{"compound": "AuCu3-type ScGa3", "method": "r²SCAN", "density of states within about 0.2 eV of the Fermi level [states/eV per atom]": 0.413, "Drude plasma energy (mean over directions) [eV]": 7.142, "resistivity times mean free path, ρλ (mean over directions) [10⁻¹⁶ Ω m²]": 8.953}
{"compound": "Zr2PTe2", "space_group": "R-3m", "method": "r²SCAN", "formation energy [eV/atom]": -1.28}
{"compound": "BaMoF5", "space_group": "C2/c", "method": "r2SCAN+U", "density [g/cm³]": 3.98, "energy above competing phases [meV/atom]": 45}
{"compound": "lithium palladium hydride LiPdH", "space_group": "P4/mmm", "system": "(100) surface plane", "method": "r²SCAN", "work function [eV]": 2.96}
{"compound": "SiSn", "space_group": "P-6m2", "system": "-2.4% (0001) biaxial strain", "method": "PBEsol", "shear modulus (Hill average) [GPa]": 35.35, "Young's modulus (Hill average) [GPa]": 91.19, "elastic constant C11 [GPa]": 128.2, "elastic constant C12 [GPa]": 52.87, "elastic constant C13 [GPa]": 35.55, "elastic constant C33 [GPa]": 147.0}
{"compound": "potassium sodium iron chloride K3NaFeCl6", "space_group": "C2/m", "method": "r2SCAN+U+rVV10", "remark": "the magnetic order is undecided", "largest atomic moment [μB]": 3.55, "magnetisation [T]": 0.11}
{"compound": "1T-HfS2", "system": "two-dimensional (2D) nanosheet, 3 layers thick", "method": "LDA", "cleavage energy [J/m2]": 0.21}
{"compound": "Mg3TeO6", "space_group": "R-3", "method": "HSE06", "calculated least direct gap [eV]": 5.45, "calculated band gap with spin-orbit coupling [eV]": 5.23, "density [g/cm³]": 4.48, "energy above competing phases [meV/atom]": -54, "experimental value": "density = 4.45 g/cm³ (single crystal, X-ray density, X-ray diffraction)"}
{"compound": "Nb2BeGe", "space_group": "P21/m", "method": "r²SCAN", "energy above competing phases [meV/atom]": -42, "states at Fermi level [per eV per atom]": 0.22}
{"compound": "cubic BAs", "space_group": "F-43m", "system": "under 4 GPa", "method": "PBEsol", "bulk modulus [GPa]": 155, "experimental value": "BAs (zinc blende, F-43m) at ambient pressure: bulk modulus = 148 GPa"}
{"compound": "zirconium hafnium oxide ZrHfO4", "space_group": "P-4m2", "method": "r²SCAN", "calculated band gap [eV]": 4.86}
{"compound": "Tl2Ge2Te3", "space_group": "C2", "method": "r2SCAN+rVV10", "volume [Å³/atom]": 31.1}
{"compound": "yttrium iron silicide Y2Fe9Si8", "space_group": "R-3m", "method": "r²SCAN", "volume [Å³/atom]": 13.3}
{"compound": "Pd2SbSe3", "space_group": "P21", "method": "r²SCAN", "net magnetic moment [μB/atom]": 0.00}
{"compound": "Y4B3C4", "space_group": "P-1", "system": "spin-unpolarized", "method": "r²SCAN", "density [g/cm³]": 4.74, "cohesive energy [eV/atom]": 6.56, "states at Fermi level [per eV per atom]": 0.17}
{"compound": "scandium copper sulfide ScCuS2", "space_group": "P3m1", "method": "GW (G₀W₀@PBEsol)", "calculated smallest direct gap [eV]": 2.606, "experimental value": "smallest direct gap = 2.3 eV (optical absorption)"}
{"compound": "neodymium tantalum oxide NdTaO4", "space_group": "Cmcm", "method": "PBE", "shear modulus [GPa]": 62.9, "Young's modulus [GPa]": 164}
{"compound": "CsBi2ClF6", "space_group": "Amm2", "method": "HSE06", "calculated band gap [eV]": 5.87}
{"compound": "silver indium telluride AgInTe2", "space_group": "Ima2", "method": "r²SCAN", "volume [Å³/atom]": 34.2, "experimental value": "AgInTe2 (I-42d): volume = 33.02 Å³/atom (diffraction)"}
{"compound": "zirconium beryllium boride ZrBeB", "space_group": "P63/mmc", "method": "r²SCAN", "volume [Å³/atom]": 11.7}
{"compound": "titanium niobium germanide TiNb2Ge", "space_group": "P42/mmc", "method": "r²SCAN", "largest atomic moment [μB]": 0.35, "magnetisation [T]": 0.13, "size of the spin polarisation at Fermi level [%]": 6, "lead of parallel spins over the best other order [meV per magnetic atom]": 5}
{"compound": "BN", "space_group": "F-43m", "system": "-1.2% uniaxial strain along [110]", "method": "PBEsol", "lowest optical phonon at the zone centre (negative if imaginary) [cm⁻¹]": 1049, "mean lattice thermal conductivity at 300 K [W/(m K)]": 921.1, "mean lattice thermal conductivity at 300 K with a single isotope of each element [W/(m K)]": 1920, "experimental value": "unstrained BN (cubic, F-43m): thermal conductivity = 6 W/(cm K) (300 K)"}
{"compound": "copper indium telluride CuInTe2", "space_group": "P3m1", "method": "PET-OMAD-S (machine-learned potential)", "elastic constant C11 [GPa]": 66.16, "elastic constant C12 [GPa]": 43.12, "elastic constant C13 [GPa]": 28.44, "elastic constant C33 [GPa]": 85.32, "elastic constant C44 [GPa]": -15.10}
{"compound": "TaRe intermetallic", "space_group": "Pm-3m", "method": "r2SCAN, fully quasi-harmonic", "mean linear thermal expansion at 300 K in the full quasi-harmonic approximation by r2SCAN [10⁻⁶/K]": 4.7}